crystal	space group	case	theory	remark	result	experiment
CuZn(110) on YF3(001) (β-YF3 structure)	-	-	r²SCAN+rVV10 with HSE06 band edges	-	Φ<sub>Bn</sub> 4.30 eV	-
NaSrRuTcO6	R3	-	HSE06	-	calculated min. direct gap 1.29 eV	-
cubic Y2O3	Ia-3	Al on Y's site next to Hf on Y's site	HSE06	-	(+/2+) thermodynamic transition level above the valence band edge 0.63 eV; (+/2+) thermodynamic transition level below the conduction band edge 5.02 eV; (0/+) thermodynamic transition level above the valence band edge 5.04 eV; (0/+) thermodynamic transition level below the conduction band edge 0.62 eV; (−/0) thermodynamic transition level above the valence band edge 5.30 eV; (−/0) thermodynamic transition level below the conduction band edge 0.35 eV	-
corundum-type Mg<sub>4</sub>Ta<sub>2</sub>O<sub>9</sub>	-	-	HSE06	-	calculated min. direct gap 5.98 eV; calculated fundamental gap including spin–orbit effects 5.92 eV	-
Ag3AsS4	Pmn21	Er on Ag's site, site 2a at 0 0.15 0	r²SCAN with HSE06 band edges	further charges may be stable	E<sub>ZPL</sub> (hole capture, initial charge 0) 0.83 eV; reorganization energy for hole capture by the q = 0 defect 0.33 eV; mean phonon energy ħω for hole capture at q = 0 19 meV; classical energy barrier for hole capture by multiphonon emission at charge 0 0.18 eV; free-to-bound emission peak (radiative hole capture, initial q = 0) 0.49 eV; emission linewidth at 300 K for hole capture by the 0 charge state 0.32 eV	-
MgV<sub>5</sub>Ru<sub>6</sub>	Immm	-	r2SCAN	-	average net Bader charge per Mg atom 1.58 e; average net Bader charge per V atom 1.12 e; average net Bader charge per Ru atom -1.20 e	-
Ag<sub>2</sub>ZnCoF<sub>6</sub>	P2<sub>1</sub>/c	-	r²SCAN+U	-	46 component of the elastic stiffness tensor in Voigt notation -0.4 GPa	-
celestine (SrSO4)	Pnma	-	SCAN	-	calculated bandgap 6.92 eV	-
Ti<sub>8</sub>C<sub>5</sub>	R-3m	-	r2SCAN	-	intensity reflection coefficient at 450 nm 41 %; intensity reflection coefficient at 550 nm 43 %; intensity reflection coefficient at 633 nm 45 %; intensity reflection coefficient at 650 nm 47 %	-
Fr2PuO5	P4/mmm	-	r²SCAN+U	-	average net Bader charge per Fr atom 0.92 e; average net Bader charge per Pu atom 2.76 e; average net Bader charge per O atom -0.92 e	-
C<sub>14</sub>H<sub>4</sub>Se<sub>12</sub>	P-1	-	r²SCAN+D3(BJ)	-	cell volume per atom 17.2 Å³/atom	-
praseodymium arsenide	Fm-3m	-	r²SCAN+D4	-	a-axis length 6.076 Å	a = 6.009 Å (NaCl type)
CaAl2Si2-type BaCd<sub>2</sub>As<sub>2</sub>	-	K-for-Ba substitution, under the most favorable growth conditions for the defect	r²SCAN+rVV10 with HSE06 band edges	-	defect formation energy with E<sub>F</sub> halfway between the VBM and CBM -0.32 eV	-
K<sub>2</sub>Zr<sub>3</sub>OF<sub>12</sub>	R-3m	-	r2SCAN	-	Fröhlich coupling constant α for holes 30.4; mean longitudinal optical phonon energy 51 meV	-
HfAu5	C2/m	-	HSE12s	-	calculated bandgap 0.00 eV	-
Mn2SeTe	P3m1	on the lattice of Cd2SeTe	PBEsol	-	c<sub>44</sub> 12.73 GPa; largest on-site spin moment 4.549 Bohr magnetons; Hill-averaged Poisson ratio 0.287; longitudinal wave velocity of the polycrystalline aggregate 3.322 km/s; speed of sound (shear waves, polycrystal) 1.816 km/s; Debye temperature from elastic constants 191.7 K	-
CsCmS<sub>4</sub>	P4/nbm	-	r²SCAN+rVV10	-	electron effective mass m* 0.73 m0	-
Y6CoPd2	P21/c	-	r2SCAN	-	electric field gradient V<sub>zz</sub> at Co -0.81 ×10²¹ V/m²; Co-site field-gradient asymmetry parameter 0.94; magnitude of C<sub>Q</sub>(Co) 8.24 MHz; position of the highest-frequency peak in the cobalt NQR spectrum 1.60 MHz; electric field gradient V<sub>zz</sub> at Pd -8.06 ×10²¹ V/m²; Pd-site field-gradient asymmetry parameter 0.95	-
LaNiSb	I41md	-	r2SCAN	-	g(E<sub>F</sub>) 0.55 per eV per atom	-
alpha-cadmium diphosphide	-	N-for-P substitution, Wyck. 4a, frac. coords. 0.01 0.73 0.15, most defect-favoring growth limit	r²SCAN with HSE06 band edges	-	formation energy E<sub>f</sub> of the defect with charge +2 for a Fermi level at the top of the valence band 2.81 eV; formation energy E<sub>f</sub> of the defect with charge 0 for a Fermi level at the top of the valence band 1.82 eV; formation energy E<sub>f</sub> of the defect with charge -1 for a Fermi level at the top of the valence band 4.14 eV; formation energy E<sub>f</sub> of the defect with charge -2 for a Fermi level at the top of the valence band 6.12 eV	-
Cu2Sb-type MnAlGe	P4/nmm	at 15 GPa	PBEsol+DMFT	-	calculated bandgap 0.00 eV	MnAlGe (P4/nmm) at ambient pressure: band gap = 0 eV (metallic, no gap)
Ag<sub>4</sub>AuZn<sub>4</sub>	I4/mmm	-	r2SCAN	-	partial DOS of Ag 4d states at E<sub>F</sub> per eV and Ag atom 0.038; partial DOS of Au 5d states at E<sub>F</sub> per eV and Au atom 0.062; partial DOS of Zn 3d states at E<sub>F</sub> per eV and Zn atom 0.005	-
Na2GeTeO6	P-31c	holes	HSE06 + SOC	The holes are so heavy that they may hop rather than move in bands, which the calculation assumes	Seebeck coefficient S at T = 300 K and doping concentration 1e+18 cm⁻³ 897 μV/K; Seebeck coefficient S at T = 300 K and doping concentration 1e+19 cm⁻³ 699 μV/K; Seebeck coefficient S at T = 300 K and doping concentration 1e+20 cm⁻³ 501 μV/K; Seebeck coefficient S at T = 300 K and doping concentration 1e+21 cm⁻³ 302 μV/K	-
Sc<sub>3</sub>MgHf<sub>2</sub>	P4/mmm	-	r2SCAN	-	magnitude of C<sub>Q</sub>(Hf) 614 MHz; position of the highest-frequency peak in the hafnium NQR spectrum 132 MHz	-
Ca<sub>2</sub>Ni<sub>6</sub>BP	R-3m	-	r2SCAN	-	average net Bader charge per Ca atom 1.36 e; average net Bader charge per Ni atom -0.24 e; average net Bader charge per B atom -0.47 e; average net Bader charge per P atom -0.78 e	-
SrCaMn<sub>2</sub>O<sub>6</sub>	I-42m	-	r²SCAN+U shifted to the HSE06 gap	-	ordinary refractive index at 589 nm 3.02; index of refraction along c at a wavelength of 589 nm 2.96	-
V<sub>2</sub>Ni<sub>3</sub>Rh<sub>3</sub>	Pmmm	-	r2SCAN	-	unscreened intraband plasma energy 3.41 eV; unscreened plasma energy (minimum over polarisation directions) 2.93 eV; lowest plasmon energy 23.80 eV; negative of the ratio of the real to the imaginary part of the permittivity at 633 nm 0.18; solar absorptivity of the opaque material 30 %; daylight transmittance of a 10 nm film 8 %	-
Na<sub>3</sub>MnF<sub>7</sub>	Cm	-	r²SCAN+U	-	density of states effective mass for electrons 4.9 m0; effective DOS N<sub>c</sub> (T = 300 K) 2.7e+20 per cm³; energy separation to the next conduction band of the same spin 0.17 eV; energy of the opposite-spin conduction band minimum above the CBM 0.86 eV; effective mass (holes) 34 m0; density of states effective mass of holes 28 m0	-
LiInSiO<sub>4</sub>	Pnma	p-type transport	HSE06 + SOC	-	maximum PF/τ at 300 K 22 ×10¹⁰ W/(m K² s); maximum PF/τ at 600 K 30 ×10¹⁰ W/(m K² s); maximum PF/τ at 900 K 31 ×10¹⁰ W/(m K² s)	-
Sr8Sb4OF2	I4/mmm	-	r²SCAN+rVV10	-	shear modulus G 30.2 GPa; Young modulus 74.5 GPa; negative ratio of transverse to axial strain 0.23; calculated density 4.79 g/cm^3; bulk modulus 46.6 GPa; elastic anisotropy index Aᵁ 0.24	-
half-Heusler GdPdBi	-	-	r2SCAN	-	rigidity modulus μ of the isotropic aggregate 40.4 GPa; isotropic Young's modulus 104 GPa; effective isotropic Poisson ratio 0.294; c<sub>11</sub> 138 GPa; c<sub>12</sub> 57.7 GPa; c<sub>13</sub> 57.7 GPa	Young's modulus = 102 GPa (half-Heusler, polycrystal, PEM)
monoclinic ZrO2	P21/c	As on Zr's site	r²SCAN with HSE06 band edges	-	emission linewidth at 300 K for hole capture by the 0 charge state 0.76 eV	-